Task: estimate the DFT-r2SCAN result for BaLa₅ in P4/mmm.
Answer: calculated band gap 0.00 eV

Q: What does GW (G0W0 from r2SCAN) give for lanthanum niobate (LaNbO₄) in I4₁/a?
A: The calculated band gap is 6.41 eV.
As measured, LaNbO4 (C2/c) has an optical gap of 4.35 eV (from a fit that allows for excitons, at an unstated temperature, by diffuse reflectance, on a powder).

Q: What does DFT-HSE06 give for Rb2CdPu3O12 in P1?
A: The calculated band gap is 2.40 eV.

Q: What does DFT-HSE06 give for LaY₂B₆ in R-3m (+1% equibiaxial strain in (0001))?
A: The calculated band gap is 0.00 eV.